{"formula": "C8H8N2O2", "sg": "C2/c, #15", "case": "at 1.5 GPa", "xc": "r2SCAN+D3(BJ)", "volume [Å³ per atom]": 8.3, "lab value": "C8H8N2O2 (C2/c) at ambient pressure: volume = 9.64 Å³/atom (173 K, diffraction)"}
{"formula": "Sc4Os7Ge6", "sg": "Im-3m, #229", "xc": "r²SCAN", "colour CIELAB (L*)": 74, "colour CIELAB (a*)": 4, "colour CIELAB (b*)": -2, "colour CIELAB (C*)": 4}